First-principles data

[r²SCAN] magnesium bismuth antimonide (Mg₃BiSb) (P3m1): bulk modulus B0 = 43 GPa
[r²SCAN+U] gadolinium molybdenum oxide (Gd₂Mo₂O₇) (I4₁/a): bulk modulus B0 = 194 GPa; vs observed: Gd2Mo2O7 (Fd-3m): bulk modulus = 151.8 GPa (powder, 295 K, synchrotron XRD in a diamond anvil cell)
[PET-OMat-S (machine-learned potential)] Nb-Ni compound NbNi₄ (I4/m): bulk modulus B0 = 200 GPa
[r²SCAN+U] Fe₄(P₄O₁₃)(PO₄)(P₂O₇) (P-1): bulk modulus B0 = 85 GPa